Calculated properties

Ta3Co7B2 (space group R-3m) / DFT-PBE / ρ_calc: 11.99 g/cc / E_compound − E_competing phases: 46 meV atom⁻¹ / cohesive energy E_c: 6.36 eV/atom / electronic density of states at the Fermi level N(E_F): 0.75 per eV per atom
HgFe2O4 (space group Fd-3m) / r2SCAN+U / ρ_calc: 7.31 g/cc / E_compound − E_competing phases: 64 meV atom⁻¹
BaCaTi2O6 (space group P4mm, no. 99) / MACE-MPA-0 (machine-learned potential) / single-crystal elastic constant C11: 263.2 GPa / single-crystal elastic constant C12: 124.4 GPa / single-crystal elastic constant C13: 79.16 GPa / single-crystal elastic constant C33: 52.21 GPa / single-crystal elastic constant C44: -253.5 GPa
Zn4SeS3 (space group P-43m), at 10 GPa / DFT (LDA) / computed energy band gap: 2.41 eV
Lu2Y3Si3 (space group P6_3/mcm, no. 193) / DFT (r2SCAN) / ρ_calc: 6.15 g/cc / E_compound − E_competing phases: -5 meV atom⁻¹ / cohesive energy E_c: 5.16 eV/atom / electronic density of states at the Fermi level N(E_F): 0.50 per eV per atom
ScAlIn2 (space group P4/mmm, no. 123) / DFT-PBEsol / longitudinal wave velocity of the polycrystalline aggregate: 4.494 km/s / transverse elastic wave velocity in the polycrystal: 2.513 km/s / Debye temperature from elastic constants: 305.5 K
Cs3AlCl6 (space group Fm-3m, no. 225) / DFT (r2SCAN) / ρ_calc: 3.09 g/cc / E_compound − E_competing phases: 48 meV atom⁻¹ / cohesive energy E_c: 3.45 eV/atom
beta-ErH2 (space group Fm-3m) / DFT (r2SCAN) / surface energy weighted by Wulff facet area fractions: 0.90 J m-2 / relative area of the most exposed facet family in the Wulff construction: 100 % / equilibrium morphology flatness: 1 / elongation of the equilibrium morphology: 1 / Wulff shape sphericity Ψ: 0.85 / formation energy of a 5-nanometer particle: -0.719 eV/atom
ScPtSi (space group Pnma, no. 62) / PBE, from the Fermi surface / average plasma frequency ω_p: 3.66 eV
SmBi2O4Cl (space group P4/mmm, no. 123) / r2SCAN+rVV10 / E_form: -2.27 eV/atom
MgMoF6 (space group R-3) / r2SCAN+U (remark: the magnetic order is undecided) / net spin moment: 0.25 μ_B/atom
plumbic iodide (space group I-42m, no. 121) / optB86b-vdW / mean atomic volume: 43.9 Å3/atom
ScInN2 (space group R-3m) / MACE-MPA-0 (machine-learned potential) / bulk elastic modulus: 158 GPa
ThPdIn (space group P-62m) / DFT (r2SCAN) / ρ_ph(300 K) along the best-conducting direction (r2SCAN): 32.22 μΩ·cm
β-antimony(III) bromide / r2SCAN+rVV10 / mean atomic volume: 33.2 Å3/atom; vs expt.: volume 34.31 Å³/atom (diffraction)
Cs5Lu3Sn8O23 (space group P-1, no. 2) / DFT (r2SCAN) / E_form: -2.18 eV/atom